Experimental results

| formula | unit cell volume [Å³], lab-measured |
|---|---|
| KV3P4O17 (P212121, Z = 4, diffraction) | 1280 |
| SrMg2 (P63/mmc, Z = 4) | 379 |
| LiF (Fm-3m, Z = 4) | 65 |
| C7H8AuBrN2 (P-1, 38 atoms per cell, 100 K, diffraction) | 444 |
| CuAu3 (Pm-3m, 4 atoms per cell, diffraction) | 63 |
| CePd2Si2 (ThCr2Si2 type, I4/mmm, Z = 2) | 178 |
| Yb5Ag3 (I4/mcm, 32 atoms per cell, diffraction) | 939 |
| ZrO2 (tetragonal, P42/nmc, Z = 2) | 66 |
| CaCO3 (R-3c, hexagonal axes, Z = 6, 297 K, diffraction) | 368 |
| Al6(BO3)5F3 (jeremejevite, P63/m, 58 atoms per cell) | 519 |
| Al5C3N (hexagonal, P63mc, Z = 2) | 202 |
| NaFe2P2HO8 (P-1, Z = 2, 293 K, diffraction) | 362 |
| C5H3NS5Cl2 (P-1, Z = 4, 298 K, diffraction) | 1090 |
| C8H24Cl6N2Re (Fm-3m, 164 atoms per cell, diffraction) | 2080 |
| ScBrO (Pmmn, 6 atoms per cell) | 122 |
| K2SiF6 (hieratite, Fm-3m, Z = 4) | 538 |